DFT results

1. Sr4Zr4O11 (P1, No. 1): r2SCAN formation energy relative to the convex hull 58 meV/atom, cohesion energy 6.63 eV per atom, theoretical density 5.31 g/cm^3
2. Hf2TiN3 (P-3m1, No. 164), partner: Mg(0001), face: (0 1 2): a learned potential, on a structure that it relaxed and DFT didn't W_ad on Mg(0001) (MLIP energies and geometry, not DFT-relaxed) 1.35 J m⁻², W_ad/W_coh with Mg(0001) (MLIP energies and geometry, not DFT-relaxed) 1.05, ML-potential excess energy per unit area of the interface with Mg(0001) (relaxed with the same potential only, not with DFT) 1.16 J m⁻²
3. FeAlTiO5 (C2/m, No. 12): r2SCAN+U theoretical density 4.02 g/cm^3, energy above the lowest-energy combination of other phases 59 meV/atom
4. AuCrS2 (R3m, No. 160): r2SCAN AFM ordering temperature (T_N) 70 K, T_MFA 140 K, T_CW 110 K, bandwidth of spin-wave excitations 40 meV, maximum spin-wave velocity 2.6 km s⁻¹, minimum magnon velocity v_min 0.79 km s⁻¹ [lab value: AuCrS2 (R-3m): Néel temperature = 47 K]
5. ZnBe2Te3 (Cc, No. 9): r2SCAN Zn-projected mean phonon frequency 145 cm-1, Be-projected mean phonon frequency 422 cm-1, Te-projected mean phonon frequency 119 cm-1
6. LaIr2O6 (P-31m, No. 162): r2SCAN pressure derivative of the highest mode frequency 5.0 cm-1/GPa, −d ln ω_max/d ln V 1.06, minimum mode Grüneisen parameter for frequencies at or above 50 cm-1 -0.8, B 145 GPa
7. CaZnSn (P63mc, No. 186), at 0.5 GPa: HSE06 lowest optical phonon frequency at Γ (imaginary shown as negative) 90.48 cm-1
8. Cu3Zn4Ga (Pmma, No. 51): r2SCAN mean Cu Bader volume 12.9 Å³, mean Zn Bader volume 12.7 Å³, mean Ga Bader volume 14.5 Å³
9. La3SiN4F (Pnma): r2SCANh electronic contribution to the dielectric constant 6.04, frequency of the lowest Γ-point optical mode 72 cm-1, highest optical phonon frequency for q → 0 including the nonanalytic term 916 cm-1
10. F-43m GaP(100) on I-42d ZnGeP2(100), fit 3: r2SCAN+rVV10 minimum film–substrate interatomic distance 2.30 Å
11. ZrTi6Ge4 (0001) (R-3m, No. 166), 21.1 Å film: WC electron work function 4.45 eV
12. MgV2O4 (Cm, No. 8): r2SCAN+U mean on-site interatomic force constant (IFC) for Mg 197 N/m, mean on-site interatomic force constant (IFC) for V 304 N/m, mean on-site interatomic force constant (IFC) for O 209 N/m
13. Ba2MnO4 (I4/mmm), at 600 K: r2SCAN+U phonon thermal conductivity 3.0 W/(m·K), isotopically pure κ_ph 3.0 W/(m·K), lattice thermal conductivity of a polycrystal with 100 nm grains 2.6 W/(m·K), lattice thermal diffusivity 1.1 mm²/s, C_V per unit volume 2.70 MJ/(m³ K), heat-capacity-weighted anharmonic phonon linewidth as a percentage of frequency 7.3
14. YCoSn2 (Cmcm, No. 63): r2SCAN logarithmic derivative of the magnetic moment with respect to volume 4.20, hydrostatic bulk modulus 84.7 GPa
15. Na3CoSn3S8 (R-3m): r2SCAN formation energy relative to the convex hull 52 meV/atom, cohesion energy 3.53 eV per atom, theoretical density 3.80 g/cm^3, energy of formation including the spin-orbit interaction -0.768 eV per atom
16. KBiP2S7 (P21/c, No. 14): r2SCAN+rVV10 elastic stiffness constant C11 40.3 GPa, elastic stiffness constant C12 16.4 GPa, elastic stiffness constant C13 17.5 GPa, elastic stiffness constant C22 36.7 GPa, elastic stiffness constant C23 14.2 GPa, elastic stiffness constant C33 55.8 GPa
17. WMn2Ge (P4/mmm, No. 123), +0.75% biaxial strain in the (001) plane: r2SCAN relative change in the (001) interplanar spacing -0.545 %
18. Cr3IrN (Pm-3m, No. 221): OFR2 theoretical density 10.76 g/cm^3, total DOS at the Fermi energy 0.77 per eV per atom
19. CsTlCO3 (C2/m, No. 12): r2SCAN CBM effective mass 1.20 m₀
20. RbMgP (P4/nmm, No. 129), at 300 K: r2SCAN+rVV10 size of cubic forces relative to harmonic forces in per cent for classical thermal motion 18, four-phonon percentage of the total scattering rate of heat-carrying phonons 8, coherence contribution to lattice thermal conductivity in percent 2
21. SrCuSF (P4/nmm, No. 129): r2SCAN m* of holes parallel to the (001) plane 0.92 m₀
22. Ag3F4 (I4/mmm, No. 139): r2SCAN Ag–F nearest-neighbor distance 2.30 Å
23. Pb3As2Te2S4 (R-3m, No. 166): r2SCAN+rVV10 CBM effective mass 0.21 m₀
24. Sn3S2I2 (C2/m, No. 12): r2SCAN+rVV10 shifted to the HSE06 gap calculated absorption onset energy minus bandgap 0.18 eV, optical absorption edge at 10 μm⁻¹ (direct transitions only) 2.29 eV, direct absorption coefficient at 589 nm 3.7 per μm, ideal PCE at 0.5 μm absorber thickness (direct transitions only) 25.7 %
25. GaPOS3 (P1, No. 1), +2.4% uniaxial strain along [001]: evGW@r2SCAN calculated bandgap 5.45 eV
26. InSiSe (R-3m, No. 166): r2SCAN+rVV10 bulk modulus K 37 GPa
27. BeZn4S3Te2 (R3m), +2% biaxial strain in the (10-10) plane: PBEsol lowest optical phonon frequency at Γ (imaginary shown as negative) 33.98 cm-1
28. ScAs on Ge(001): r2SCAN with HSE06 band edges (remark: this method failed its lab check) electron barrier height 0.40 eV, hole barrier height 0.25 eV
29. Ba2Cd2AsSbF2 (P4mm, No. 99), on the lattice of Ba2Zn2AsSbF2: r2SCAN calculated bandgap 1.10 eV
30. Ag2CdSiSe4 (I-42m, No. 121), aluminum at the silicon position, in the growth that favours it most: r2SCAN+rVV10 with HSE06 band edges (remark: further charges may be stable) formation energy in the -1 charge state with the Fermi level at the valence band maximum 0.89 eV
31. Sr9Cu2Zn4O14 (C2/m, No. 12), strontium antisite on the zinc site, site 4i at 0.4 0 0.46, in the growth that favours it most: r2SCAN with HSE06 band edges formation energy in the +1 charge state with the Fermi level at the valence band maximum 0.73 eV, formation energy in the 0 charge state with the Fermi level at the valence band maximum 1.49 eV
32. spinel Co3Se4 (Fd-3m), at 600 K: r2SCAN phonon thermal conductivity 8.0 W/(m·K), isotopically pure κ_ph 8.2 W/(m·K), lattice thermal conductivity of a polycrystal with 100 nm grains 5.2 W/(m·K), lattice thermal diffusivity 3.5 mm²/s, C_V per unit volume 2.28 MJ/(m³ K), heat-capacity-weighted anharmonic phonon linewidth as a percentage of frequency 0.90